Simulation summary

Q: What does r2SCAN+rVV10 shifted to the HSE06 gap give for RbLi2AsSe4 (space group I-42m, #121)?
A: The calculated onset–gap separation (E_onset − E_gap) is 0.82 eV, the photon energy hν at the 10 per micron onset of direct absorption is 3.23 eV, the optical absorption coefficient for vertical transitions at a wavelength of 589 nm is 0.051 per μm and the maximum theoretical PV efficiency for a 0.5-micrometer-thick absorber (direct absorption only) is 8.3 %.

In experiments on YH3 (P-3c1), the density is 3.946 g/cm³ (hexagonal).
Q: What does r2SCAN meta-GGA give for YH3 (space group P-3c1)?
A: The E above hull is 0.0 meV/atom, the energy of cohesion is 3.50 eV/atom and the density is 3.99 g/cc.

Q: What does HSE06 hybrid DFT give for Cu-site Zn in Cu2HgSiS2Te2 (space group C2, #5) (site fraction 1/8)?
A: The calculated maximum gap around the Fermi energy is 0.868 eV and the calculated HOMO-LUMO gap is 0.000 eV.

Experimentally, Cs2PtC2 (P-3m1) has a volume of 28.71 Å³/atom (diffraction).
Task: estimate the r2SCAN meta-GGA result for Cs2PtC2 (space group P-3m1).
Answer: atomic volume 29.2 Å³ per atom

Measurements on ZnFe2O4 (Fd-3m) find a highest zone-centre phonon of 647 cm⁻¹ (spinel, 300 K, Raman spectroscopy).
Task: estimate the r2SCAN+rVV10 result for spinel ZnFe2O4 (remark: without LO-TO splitting).
Answer: highest-frequency Γ mode without LO–TO splitting 658 cm^-1

Q: What does r2SCAN+D3(BJ)-ATM give for Zr6ScGa2P3 (space group C2/m, #12)?
A: The atomic volume is 20.1 Å³ per atom.

Q: What does GGA-PBEsol give for Y2Ti2GeSi (space group P4mm, #99)?
A: The atomic volume is 20.2 Å³ per atom.

Task: estimate the r2SCAN shifted to the HSE06 gap result for FrRhH4 (space group C2/c, #15).
Answer: calculated onset–gap separation (E_onset − E_gap) 0.00 eV, photon energy hν at the 10 per micron onset of direct absorption 2.40 eV, optical absorption coefficient for vertical transitions at a wavelength of 589 nm 0.00 per μm and maximum theoretical PV efficiency for a 0.5-micrometer-thick absorber (direct absorption only) 18.0 %

Task: estimate the HSE06 hybrid DFT result for an interstitial Br atom in a-Zr33.33O66.67 (mean of the individual site values) (remark: this method missed its lab check; a learned potential made the glass; only 1 of 6 sites gave a value).
Answer: -1 → 0 charge transition level above the valence band top, atoms fixed in the relaxed structure of charge state -1 0.17 eV and unrelaxed charge transition level, energy below E_CBM, -1 → 0 in the -1 geometry 4.81 eV

Q: What does HSE06 hybrid DFT give for CsHf2(AsO4)3 (space group R-3c, #167)?
A: The clamped-ion dielectric permittivity ε(∞) is 2.91, the index of refraction is 1.71, the birefringence is 0.043, the sub-bandgap reflectance is 0.068 and the high-frequency polarizability α∞ is 27.2 Å³ per formula unit.

Q: What does r2SCAN meta-GGA give for La4CuAl (space group P21/m, #11)?
A: The density of states at the Fermi energy is 0.95 per eV per atom.

Task: estimate the r2SCAN meta-GGA result for Co2Ir3(01-12) surface (space group R-3m, #166) (outermost layer half a plane of Ir, subsurface Co, Ir and Ir).
Answer: work function 5.10 eV

Experiment gives ZnAl2Se4 (I-4) a density of 4.37 g/cm³ (direct experimental density, not x-ray).
Q: What does r2SCAN meta-GGA give for ZnAl2Se4 (space group I-4)?
A: The E above hull is 0.0 meV/atom, the energy of cohesion is 3.67 eV/atom and the density is 4.27 g/cc.

Task: estimate the r2SCAN+rVV10 result for KYSe2 (space group R-3m).
Answer: E above hull 0.0 meV/atom, energy of cohesion 4.73 eV/atom and density 4.16 g/cc

Q: What does r2SCAN+U+rVV10 give for CuVMoO6 (space group C2/m, #12)?
A: The atomic volume is 11.4 Å³ per atom.

Task: estimate the r2SCAN meta-GGA result for TaNb4Cu4Si4 (space group I4/m).
Answer: abs. cross section per particle volume (small sphere in water, 400–700 nm) 13 μm²/μm³ and abs. cross section per particle volume (small sphere in water, 700–1350 nm) 4.4 μm²/μm³

Q: What does r2SCAN+rVV10 give for GdPuBr6 (space group C2, #5)?
A: The Bader volume averaged over Gd sites is 16.9 Å^3, the Bader volume averaged over Pu sites is 21.2 Å^3 and the Bader volume averaged over Br sites is 40.6 Å^3.

Q: What does r2SCAN meta-GGA give for Mn3Co4Ga (space group I4/mmm, #139)?
A: The mean force-constant self-term for Mn is 199 N/m, the mean force-constant self-term for Co is 179 N/m and the mean force-constant self-term for Ga is 162 N/m.

Task: estimate the HSE06 hybrid DFT result for Ga2Ge2O7 (space group C2/c).
Answer: calculated electronic band gap 4.87 eV

Q: What does r2SCAN meta-GGA give for MgPdTi6S12 (space group C2/m, #12)?
A: The Bader volume averaged over Mg sites is 5.6 Å^3, the Bader volume averaged over Pd sites is 16.4 Å^3, the Bader volume averaged over Ti sites is 8.9 Å^3 and the Bader volume averaged over S sites is 24.6 Å^3.

Q: What does r2SCAN meta-GGA give for LiYSnBi (space group P4/nmm) (wavelength: 1550, thickness: 10)?
A: The b* (yellowness/blueness) is -3, the chroma in the L*a*b* color space is 3, the α_sol (flat surface) is 49 %, the T_vis (daylight, 10 nm thick film) is 37 %, the width of the hyperbolic energy window is 0.00 eV and the polarization-dependent reflectance difference (1550 nm) is 33 points.

Task: estimate the r2SCAN with HSE06 band edges result for P-site Si in YP5 (space group P21/m, #11) (Wyckoff position 4f (0.38, 0.59, 0.05), growth conditions most favorable for the defect).
Answer: energy of defect formation with the Fermi level at the gap centre 1.47 eV

Q: What does r2SCAN with HSE06 band edges give for Ga-site Mg in chalcopyrite InGaP2 (at the allowed chemical potentials that minimize its formation energy)?
A: The energy of defect formation with the Fermi level at the gap centre is 0.38 eV.

Q: What does r2SCAN meta-GGA give for Rb2NaPbF6 (space group I4/m)?
A: The magnetic moment is 0.00 μB per atom.

Q: What does r2SCAN meta-GGA give for V4C3N (space group R-3m, #166)?
A: The atomic volume is 8.8 Å³ per atom.

Q: What does r2SCAN meta-GGA give for YMg2Rh3 (space group P-3m1, #164)?
A: The Y 4d electron count per atom (filled states) is 2.2, the occupied Y 4d band centre relative to EF is -2.58 eV, the Rh 4d electron count per atom (filled states) is 8.7 and the occupied Rh 4d band centre relative to EF is -1.99 eV.

Q: What does r2SCAN meta-GGA give for TiGeO4(101) surface (space group I-4m2, #119) (outermost layer O, subsurface Ti and, on the other side, outermost layer O, subsurface Ge)?
A: The γ_avg is 0.88 J/m^2, the energy of filled surface states above the top of the valence band is 0.15 eV and the mean surface stress (fxx + fyy)/2 (tension positive) is 0.2 N/m.

Q: What does r2SCAN+U give for Co3Mn3V2O16 (space group P1)?
A: The E_VBM − E_VBM(opposite spin) is 0.13 eV and the energy of the other spin channel's band edge above the conduction band minimum is 0.05 eV.

Task: estimate the r2SCAN meta-GGA result for TiRhPdGe (space group I-4m2).
Answer: interband ε2 at 0.5 eV 38, interband ε2 at 0.75 eV 35, interband ε2 at 1 eV 31, interband ε2 at 1.25 eV 25, interband ε2 at 1.5 eV 25 and interband ε2 at 2 eV 22

Q: What does r2SCAN+rVV10 shifted to the HSE06 gap give for KTl2PO4 (space group Pmn21, #31)?
A: The refractive index for 589 nm light polarised parallel to the a-axis is 2.10, the refractive index for 589 nm light polarised parallel to the b-axis is 2.01 and the refractive index along the c axis at 589 nm is 2.11.

Task: estimate the rVV10 result for a neutral Se-on-Pt antisite (site 2 of 5) in PtSeTe (space group P3m1) (45-atom cell).
Answer: DOS within ~0.4 eV of EF 0.375 states/eV per atom

In experiments on unstrained TaS2 (4Hb, P63/mmc), a = 3.332, c = 23.62 Å. In experiments on unstrained TaS2 (hexagonal), the density is 6.86 g/cm³ (298 K).
Task: estimate the r2SCAN+D3(BJ) result for 4Hb-TaS2 (space group P63/mmc) (+0.5% biaxial strain in the (0001) plane).
Answer: unit-cell parameter a 3.358 Å, lattice constant c 23.71 Å, density 7.029 g/cc, average nearest-neighbor distance 2.468 Å, minimum distance from S to its nearest neighbors 2.462 Å and longest S–X distance (X = first-shell neighbor) 2.473 Å